Within r2SCAN meta-GGA, CsKU2O7 (P4/mmm) is found to have a formation energy relative to the convex hull of 34 meV/atom, a crystal binding energy relative to isolated atoms of 5.96 eV per atom, a D_calc of 6.36 g/cm^3 and a DFT+SOC formation energy of -3.064 eV per atom.
Within HSE06 hybrid DFT, hydrogen at an interstitial site in tetragonal lead titanate (No. 99) is found to have a transition level ε(+/0) measured from the VBM of 2.74 eV, a donor ionization energy (+/0) of 0.38 eV, an acceptor ionization energy (0/-) of 2.99 eV and a transition level ε(0/-) measured down from the CBM of 0.13 eV.
Ca(HSeO3)2·H2O (No. 2) (T/K = 300) was studied in r2SCAN meta-GGA, where its κ_ph equals 1.8 W/m-K, its isotope-pure lattice thermal conductivity (LTC) equals 1.8 W/m-K, its κ_ph with boundary scattering for 100 nm grains equals 1.6 W/m-K, its lattice thermal diffusivity (D_lat) equals 0.83 mm²/s and its ρc_v equals 2.16 MJ/(m³ K).
LaAgAu4Ga2 (R-3m) was studied in r2SCAN meta-GGA, where its EFG tensor eigenvalue V_zz for Ga equals 5.10 ×10²¹ V/m², its quadrupole asymmetry parameter for gallium equals 0.00, its magnitude of the Ga quadrupole coupling constant equals 21.1 MHz and its highest-frequency Ga NQR line equals 10.5 MHz.
CoPd3 (No. 166) was studied in r2SCAN meta-GGA, where its average Bader volume of Co equals 11.2 Å^3 and its average Bader volume of Pd equals 15.0 Å^3.
Within r2SCAN meta-GGA, ZnGa2SnP4 (I-42m) is found to have a maximum directional lattice thermal conductivity at room temperature from the Boltzmann transport equation with r2SCAN of 51.65 W/m-K.
HgSnSe (No. 67) (+2% (001) biaxial strain) was studied in HISS+SOC, where its density of states N(E) averaged over approximately E_F ± 0.2 eV equals 0.085 states/eV per atom.
GaH2Br5 (P1) was studied in r2SCAN+rVV10, where its energy offset between the first and second valence bands equals 0.11 eV.
Within r2SCAN meta-GGA, zinc aluminum selenide (No. 112) is found to have a volume per atom of 28.1 A^3/atom. Measurements on ZnAl2Se4 (I-4) find a volume of 23.58 Å³/atom (diffraction).
Within r2SCAN meta-GGA, a Pt3Ge(110) slab (No. 12) (Pt2Ge-terminated, with Pt beneath) is found to have a vacuum work function of 5.38 eV.
Tl3RuCl7 (No. 8) was studied in r2SCAN+rVV10, where its effective hole mass parallel to b equals 5.1 m0 and its a-axis hole mass m_h,a equals 14 m0.
P21/c LaTaO4(100) on P42/mnm ZnF2(100) was studied in r2SCAN+rVV10 with HSE06 band edges, where its E_v(film) - E_v(substrate) equals 1.68 eV and its E_c(film) - E_c(substrate) equals 0.521 eV.
Within r2SCAN meta-GGA, Sc2S3 (C2/m) is found to have a volume per atom of 21.3 A^3/atom.
BaAgSn (No. 44) was studied in r2SCAN meta-GGA, where its shortest Ag–Sn bond length equals 2.94 Å, its shortest Ba–Ag bond length equals 3.48 Å and its shortest Ba–Sn bond length equals 3.48 Å.
C8H17N3O4S2 (No. 4) was studied in r2SCAN+rVV10, where its shortest C–H bond length equals 1.08 Å, its shortest C–N bond length equals 1.33 Å, its shortest O–S bond length equals 1.45 Å and its shortest N–S bond length equals 1.60 Å.
Within r2SCAN+rVV10, SrSn3Te4 (Cmmm) is found to have a shortest Sn–Te bond length of 3.17 Å and a shortest Sr–Te bond length of 3.27 Å.
Within HSE06 hybrid DFT, Mg2ScNbO6 (No. 12) is found to have a calculated VBM–CBM gap of 4.14 eV.
Within r2SCAN meta-GGA, Ge on La's site next to a vacancy of La in hexagonal La2O3 (P-3m1) (remark: the host may rearrange around Ge_La–v_La(-4); Ge_La–v_La(-4) may not be converged; some electrons of Ge_La–v_La(-6) may be the host's own; Ge_La–v_La(-6) may not be converged; Ge_La–v_La can rearrange into a lower defect; the host may rearrange around Ge_La–v_La(-6)) is found to have a transition level ε(4-/6-) measured from the VBM of 4.22 eV.
Within r2SCAN with HSE06 band edges, potassium at the barium position in ordered Ba0.5Sr0.5O (No. 166) (at the chemical potential limit most favorable to the defect) (remark: further charges may be stable) is found to have a defect formation energy ΔH_D,q (q = +1, E_F = E_V) of 1.12 eV.
LaScAg2Sn2 (No. 156) was studied in r2SCAN meta-GGA, where its EFG tensor eigenvalue V_zz for La equals -2.40 ×10²¹ V/m², its quadrupole asymmetry parameter for lanthanum equals 0.00, its magnitude of the La quadrupole coupling constant equals 12.0 MHz, its highest-frequency La NQR line equals 2.56 MHz, its EFG tensor eigenvalue V_zz for Sc equals -0.63 ×10²¹ V/m² and its quadrupole asymmetry parameter for scandium equals 0.00.
Zr3Rh4In (No. 51) was studied in r2SCAN meta-GGA, where its orbital-resolved DOS at E_F for Zr 4d (eV⁻¹ per Zr atom) equals 0.68, its orbital-resolved DOS at E_F for Rh 4d (eV⁻¹ per Rh atom) equals 0.57, its orbital-resolved DOS at E_F for In 5s (eV⁻¹ per In atom) equals 0.043 and its orbital-resolved DOS at E_F for In 5p (eV⁻¹ per In atom) equals 0.31.
Within r2SCAN meta-GGA, Mn3WN4 (No. 215) is found to have a ΔE_f of -0.63 eV per atom.
CaAg4Ge2 (No. 65) was studied in r2SCAN meta-GGA, where its orbital-resolved DOS at E_F for Ca 3d (eV⁻¹ per Ca atom) equals 0.25, its orbital-resolved DOS at E_F for Ag 4d (eV⁻¹ per Ag atom) equals 0.056, its orbital-resolved DOS at E_F for Ge 4s (eV⁻¹ per Ge atom) equals 0.062 and its orbital-resolved DOS at E_F for Ge 4p (eV⁻¹ per Ge atom) equals 0.43.
Within r2SCAN meta-GGA, Zr2Pd2InBi (No. 122) is found to have a r.m.s. amplitude of thermal vibration of Bi along the c-axis at T = 298 K of 0.075 Å and an rms thermal displacement of Bi atoms normal to the c axis at 298 K of 0.073 Å.